rhombohedral Sr₂IrCo [R3m, no. 160] | PBEsol+DMFT | Sommerfeld parameter γ 32.588 mJ/(mol K²)
tetragonal CaLa₂YIr [P4/mmm, no. 123] | r2SCAN | energy above the convex hull 77 meV atom⁻¹ | cohesive energy of the solid 4.61 eV atom⁻¹ | density of states at the Fermi level 1.33 per eV per atom | unrenormalised electronic heat capacity coefficient 15.65 mJ/(mol K²) | density ρ 5.50 g/cc | DFT+SOC formation energy -0.359 eV atom⁻¹
ZnInON [Pca21] | r2SCAN | heat capacity at constant volume (50 K) 17.2 J/(mol K) | heat capacity at constant volume (100 K) 37.6 J/(mol K) | heat capacity at constant volume (200 K) 64.4 J/(mol K) | heat capacity at constant volume (298 K) 79.2 J/(mol K) | heat capacity at constant volume (600 K) 93.6 J/(mol K) | heat capacity at constant volume (1000 K) 97.6 J/(mol K)
tetragonal ordered Rh₂ZnSn₀.₅Si₀.₅ [P4/mmm, no. 123] | r2SCAN | energy above the convex hull 38 meV atom⁻¹ | cohesive energy of the solid 4.69 eV atom⁻¹ | density of states at the Fermi level 0.27 per eV per atom | unrenormalised electronic heat capacity coefficient 2.56 mJ/(mol K²) | density ρ 10.3 g/cc | DFT+SOC formation energy -0.602 eV atom⁻¹
CaNiAsN [P4/nmm] | r2SCAN | energy above the convex hull 0.0 meV atom⁻¹ | cohesive energy of the solid 4.36 eV atom⁻¹ | density of states at the Fermi level 0.29 per eV per atom | unrenormalised electronic heat capacity coefficient 2.72 mJ/(mol K²) | density ρ 5.28 g/cc
orthorhombic NiSi [Pmmn, no. 59], +4.5% shear strain between [010] and [100] | PBEsol+DMFT | Sommerfeld parameter γ 1.418 mJ/(mol K²); vs experimental value: unstrained NiSi (Pnma): Sommerfeld coefficient 1.73 mJ/(mol K²)
VP [P63/mmc], started as wurtzite | PBEsol+DMFT | Sommerfeld parameter γ 5.310 mJ/(mol K²)
cubic Pr₃Au₃Sb₄ [I4̄3d, no. 220] | r²SCAN+rVV10 | phonon entropy at 50 K 73 J/(mol K) | phonon entropy at 100 K 191 J/(mol K) | phonon entropy at 200 K 346 J/(mol K) | phonon entropy at 298 K 442 J/(mol K) | phonon entropy at 600 K 614 J/(mol K) | phonon entropy at 1000 K 741 J/(mol K)
rhombohedral In₂AlMoO₆ [R3, no. 146] | r²SCAN+U | heat capacity at constant volume (50 K) 22 J/(mol K) | heat capacity at constant volume (100 K) 67 J/(mol K) | heat capacity at constant volume (200 K) 145 J/(mol K) | heat capacity at constant volume (298 K) 188 J/(mol K) | heat capacity at constant volume (600 K) 231 J/(mol K) | heat capacity at constant volume (1000 K) 242 J/(mol K)
orthorhombic Nb₂MnRh₃ [Cmmm, no. 65] | r2SCAN | energy above the convex hull 11 meV atom⁻¹ | cohesive energy of the solid 5.85 eV atom⁻¹ | density of states at the Fermi level 0.54 per eV per atom | unrenormalised electronic heat capacity coefficient 7.68 mJ/(mol K²) | density ρ 10.13 g/cc
TiZn5 [Cmmm], on the lattice of HfZn5 | PBEsol+DMFT | Sommerfeld parameter γ 8.628 mJ/(mol K²)
tetragonal PdCu₄Zn₅ [P4/mmm, no. 123] | r2SCAN | energy above the convex hull 12 meV atom⁻¹ | cohesive energy of the solid 2.90 eV atom⁻¹ | density of states at the Fermi level 0.28 per eV per atom | unrenormalised electronic heat capacity coefficient 6.5 mJ/(mol K²) | density ρ 8.95 g/cc
monoclinic Ba₃Zn₂Al₄ [C2/m, no. 12] | r2SCAN | energy above the convex hull 40 meV atom⁻¹ | cohesive energy of the solid 2.85 eV atom⁻¹ | density of states at the Fermi level 0.46 per eV per atom | unrenormalised electronic heat capacity coefficient 9.81 mJ/(mol K²) | density ρ 4.12 g/cc
L21 TmCu₂In | r2SCAN | energy above the convex hull 33 meV atom⁻¹ | density of states at the Fermi level 0.32 per eV per atom | unrenormalised electronic heat capacity coefficient 3.08 mJ/(mol K²) | density ρ 9.87 g/cc
hexagonal MnAl₆Sn₂ [P6̄2m, no. 189] | PBEsol+DMFT | Sommerfeld parameter γ 23.265 mJ/(mol K²)
hexagonal Zr₆NiGa₂ [P6̄2m, no. 189] | PBEsol+DMFT | Sommerfeld parameter γ 24.615 mJ/(mol K²)
CsRbV2P4 [F-43m] | PBEsol+DMFT | Sommerfeld parameter γ 8.424 mJ/(mol K²)
cubic TiRu₇ [Fm3̄m, no. 225] | PBEsol+DMFT | Sommerfeld parameter γ 24.128 mJ/(mol K²)
monoclinic SrRh₂Sb₂ [C2/m, no. 12] | r2SCAN | energy above the convex hull 11 meV atom⁻¹ | cohesive energy of the solid 4.33 eV atom⁻¹ | density of states at the Fermi level 0.37 per eV per atom | unrenormalised electronic heat capacity coefficient 4.35 mJ/(mol K²) | density ρ 7.71 g/cc | DFT+SOC formation energy -0.769 eV atom⁻¹
rhombohedral CdAl₄Sb₄S [R3m, no. 160] | r²SCAN+rVV10 | heat capacity at constant volume (50 K) 79 J/(mol K) | heat capacity at constant volume (100 K) 141 J/(mol K) | heat capacity at constant volume (200 K) 205 J/(mol K) | heat capacity at constant volume (298 K) 227 J/(mol K) | heat capacity at constant volume (600 K) 243 J/(mol K) | heat capacity at constant volume (1000 K) 247 J/(mol K)
hexagonal YPdPb [P6̄2m, no. 189] | r2SCAN | energy above the convex hull 0.0 meV atom⁻¹ | cohesive energy of the solid 4.49 eV atom⁻¹ | density of states at the Fermi level 0.31 per eV per atom | unrenormalised electronic heat capacity coefficient 2.19 mJ/(mol K²) | density ρ 9.84 g/cc | DFT+SOC formation energy -0.816 eV atom⁻¹
Tl2U3Te6 [C2/m] | r²SCAN+rVV10 | cohesive energy of the solid 4.30 eV atom⁻¹ | density of states at the Fermi level 0.46 per eV per atom | unrenormalised electronic heat capacity coefficient 12.0 mJ/(mol K²) | density ρ 7.60 g/cc | DFT+SOC formation energy -0.832 eV atom⁻¹
orthorhombic ordered Mg₀.₈₇₅Cd₀.₀₆₂₅Zn₀.₀₆₂₅O [Pmmm, no. 47] | r2SCAN | heat capacity at constant volume (50 K) 1.8 J/(mol K) | heat capacity at constant volume (100 K) 10.2 J/(mol K) | heat capacity at constant volume (200 K) 28.6 J/(mol K) | heat capacity at constant volume (298 K) 38.0 J/(mol K) | heat capacity at constant volume (600 K) 46.4 J/(mol K) | heat capacity at constant volume (1000 K) 48.6 J/(mol K)
Y2N [R-3m] | r²SCAN+rVV10, harmonic | maximum phonon frequency (r2SCAN) 402 cm-1 | vibrational entropy S_vib at 298 K (r2SCAN) 82.5 J/(mol K) | ω of the most imaginary phonon mode (vdW-corrected r2SCAN, negative, 0 if absent) 0 cm-1
LaCoNiAs₂, film, in (100) orientation,, about 8 Å thick | PBEsol+DMFT | Sommerfeld parameter γ 22.295 mJ/(mol K²)
Mg3NTe2 [P4/nmm] | PET-MAD, harmonic, on a structure that the potential relaxed and DFT didn't | upper-to-lower edge frequency ratio of the lowest phonon band gap (machine-learning potential, 1 if no gap) 1.08 | MLIP zero-point energy E_ZPE 40.1 meV atom⁻¹ | harmonic lattice entropy at 298 K from ML force field phonons 196.2 J/(mol K)
monoclinic NiPd₃Si₄ [P2₁/m, no. 11] | r2SCAN | energy above the convex hull 37 meV atom⁻¹ | cohesive energy of the solid 4.93 eV atom⁻¹ | density of states at the Fermi level 0.26 per eV per atom | unrenormalised electronic heat capacity coefficient 4.96 mJ/(mol K²) | density ρ 7.22 g/cc
tetragonal HgIn₂GeAs₄ [I4̄2m, no. 121] | r²SCAN+rVV10, harmonic, at constant volume | r²SCAN-calculated harmonic lattice heat capacity C_v at 298 K 188.8 J/(mol K)
orthorhombic Y₂ZnSe [Cmcm, no. 63] | r2SCAN | energy above the convex hull 0.0 meV atom⁻¹ | cohesive energy of the solid 4.29 eV atom⁻¹ | density of states at the Fermi level 0.64 per eV per atom | unrenormalised electronic heat capacity coefficient 6.04 mJ/(mol K²) | density ρ 5.61 g/cc
orthorhombic BaVS₃ | PBEsol+DMFT | Sommerfeld parameter γ 26.410 mJ/(mol K²)
tetragonal Sr₂MgRh₃Zn₄ [P4̄m2, no. 115] | r2SCAN | energy above the convex hull 81 meV atom⁻¹ | cohesive energy of the solid 3.10 eV atom⁻¹ | density of states at the Fermi level 0.41 per eV per atom | unrenormalised electronic heat capacity coefficient 9.6 mJ/(mol K²) | density ρ 6.55 g/cc
Co₂Al₉ with 1/4 of the Co sublattice occupied by Ni and 4/18 of the Al sublattice by Pb | r2SCAN (remark: it fails the test of stability) | volumetric change from elements to compound 1.31 % | ΔH_f -0.0838 eV/atom | ΔE vs. competing phases 0.2027 eV/atom